First-principles data

## zinc blende boron arsenide, -1.5% biaxial strain in the (001) plane
GGA-PBEsol results
hole conductivity effective mass (directional harmonic mean): 0.227 m_0
strain energy: 6.614 meV atom⁻¹
average in-plane normal stress (+ tensile, − compressive): -4.972 GPa

## cubic double perovskite ScBa$_2$TaO$_6$, P4/mmm order with 100% unlike pairs
PW91 results
V/N: 14.2 Å3/atom

## LaPt$_2$B (#180)
r²SCAN results
mass density: 12.63 g/cm³
formation energy ΔE$_{cp}$ relative to the most competing phases: -14 meV atom⁻¹
cohesion energy: 6.38 eV atom⁻¹
N(E$_F$): 0.26 per eV per atom

## Co$_6$S$_7$ (#160)
r²SCAN results
formation enthalpy: -0.35 eV atom⁻¹

## 0.9 µm of Ga2AsP, doped to 1e15 cm⁻³
VASP (mBJ) results
reverse bias at breakdown: 42.8 V
threshold energy for electron-initiated impact ionization: 3.16 eV

## MgCdZnO$_3$ (#156), under -1% of biaxial strain in the (0001) plane
HSE results
calculated maximum bandgap in the neighbourhood of the Fermi energy: 2.703 eV
calculated electronic gap between occupied and empty levels: 2.703 eV

## KCa$_4$(BO$_3$)$_3$ (#38)
HSE results
calculated smallest valence-to-conduction band separation at the same k-point: 6.29 eV

## c-boron phosphide, at 20 GPa
GW (G0W0 from PBE) results
calculated bandgap: 1.75 eV
observed: BP (F-43m) at ambient pressure: band gap 2.1 eV (indirect)

## Ti$_2$GeO$_6$ (#5)
HSE results
formation enthalpy: -2.65 eV atom⁻¹

## VF$_2$ (vanadium(II) fluoride) (#136)
r2SCAN+U results
formation enthalpy: -3.00 eV atom⁻¹

## MgCd$_2$S$_3$ (#156)
GGA-PBEsol results
V/N: 24.0 Å3/atom

## CaPd2AuBi (P4/nmm)
r²SCAN results
V/N: 21.9 Å3/atom

## Cs$_2$Po (#136)
r2SCAN+rVV10 results
formation enthalpy: -0.96 eV atom⁻¹

## NaPF$_6$ (sodium hexafluorophosphate) (#225), +3% biaxial strain in the (001) plane
r²SCAN results
remark: doubtful
V/N: 15.1 Å3/atom
observed: unstrained NaPF6 (Fm-3m): volume 13.79 Å³/atom (diffraction)

## SiGe (#187)
BLYP results
V/N: 23.5 Å3/atom

## UWO6 (R-3)
HSE06+D3 results
calculated smallest valence-to-conduction band separation at the same k-point: 3.41 eV
mass density: 7.58 g/cm³
formation energy ΔE$_{cp}$ relative to the most competing phases: 95 meV atom⁻¹

## Hf$_3$Mo$_3$Ge$_2$As (#189)
r²SCAN results
V/N: 17.0 Å3/atom

## KBaI3 (R3c)
r2SCAN+rVV10 results
V/N: 50.8 Å3/atom

## α-NaAlO2 (R-3m)
DD-r2SCANH results
calculated bandgap: 9.10 eV

## Cs$_2$KAlO$_3$ (#12)
r²SCAN results
V/N: 20.8 Å3/atom

## Si4Ge3C (P-43m), Al substituting for Si, 6.25% Al
GGA-PBE results
remark: doubtful
D(E) averaged from about 0.4 eV below to about 0.4 eV above E$_F$: 0.170 states/eV per atom

## HfPtSi (F-43m), +2.4% biaxial strain in the (001) plane, other dimensions held
vdW-DF-C09 results
remark: doubtful
CBM effective mass: 1.08 m_0

## UPt$_2$Ge$_2$ (#129)
r²SCAN results
mass density: 13.68 g/cm³
formation energy ΔE$_{cp}$ relative to the most competing phases: -46 meV atom⁻¹
cohesion energy: 5.67 eV atom⁻¹
N(E$_F$): 0.45 per eV per atom

## CuPt-ordered GaAlAs$_2$, (11$\bar{2}$0) surface plane, 10.2 Å film
PET-OMAD-S+D3(BJ) (machine-learned potential) results
specific surface energy: 0.99 J/m2

## Pd2CuH3 (Imm2)
r²SCAN results
mass density: 8.77 g/cm³
cohesion energy: 3.21 eV atom⁻¹
N(E$_F$): 0.24 per eV per atom

## Ba(IO$_3$)$_2$ (barium iodate) (#8)
optB86b-vdW results
formation enthalpy: -1.16 eV atom⁻¹
observed: Ba(IO3)2 (C2/c): formation enthalpy -1027 kJ/mol (compiled standard thermochemical table)

## Sr$_5$Mn$_3$O$_8$ (#22)
r2SCAN+U results
mass density: 5.13 g/cm³

## Ni12Ga3Sn (P4/mmm)
r²SCAN results
mass density: 9.35 g/cm³
formation energy ΔE$_{cp}$ relative to the most competing phases: 8 meV atom⁻¹
cohesion energy: 4.46 eV atom⁻¹
N(E$_F$): 0.56 per eV per atom

## Li$_2$NiCoO$_4$ (#10)
r²SCAN results
remark: the magnetic order is undecided
maximum local magnetic moment: 0.93 μ_B
volume magnetization μ$_{0M}$: 0.18 T
magnitude of the spin polarization at the Fermi level: 100 %
lowest energy among non-FM spin configurations, referenced to FM: 2 meV per magnetic atom

## beta-vanadyl phosphate
DD-r2SCANH results
calculated bandgap: 4.16 eV

## Ba$_3$MgTe$_2$S$_3$ (#193)
r2SCAN+rVV10 results
magnetic moment per atom: 0.00 μ_B/atom

## HfO2: polar orthorhombic HfO2 with 1 C and 1 Zr added, and 1 Hf and 2 O removed, in charge state +2, structure 65565a
r²SCAN results
energy referenced to the starting point: -0.07 eV